Computed values

## γ-TeO2 (P212121)
DFT-r2SCAN results
highest vibration at Γ, without the longitudinal shift: 812 cm⁻¹
strongest Raman line between 120 and 400 cm⁻¹: 183 cm⁻¹
scattering efficiency of the strongest Raman line between 120 and 400 cm⁻¹: 324.3 10⁻⁹ per cm and steradian
scattering efficiency of all the Raman lines between 120 and 400 cm⁻¹, longitudinal ones aside: 702.4 10⁻⁹ per cm and steradian
share of the strongest Raman line between 120 and 400 cm⁻¹ in the spectrum's area: 12 %
lab value: TeO2 (P41212): highest zone-centre phonon 786 cm⁻¹ (at 85 K, by Raman scattering, on a single crystal)

## Ta3Be2CuN3 (#156)
DFT-r2SCAN results
highest vibration at Γ, without the longitudinal shift: 767 cm⁻¹
lowest optical vibration: 65 cm⁻¹
root-mean-square frequency of the vibrations: 420 cm⁻¹

## ScYSe3 (#63)
r²SCAN+D4 results
highest vibration at Γ, without the longitudinal shift: 274 cm⁻¹
frequency of the strongest Raman line: 185 cm⁻¹
share of the strongest Raman line in the spectrum's area: 58 %

## HfGdH4 (#123)
DFT-r2SCAN results
highest vibration at Γ, without the longitudinal shift: 1301 cm⁻¹
lowest optical vibration: 118 cm⁻¹
frequency of H in step with its own copies: 1129 cm⁻¹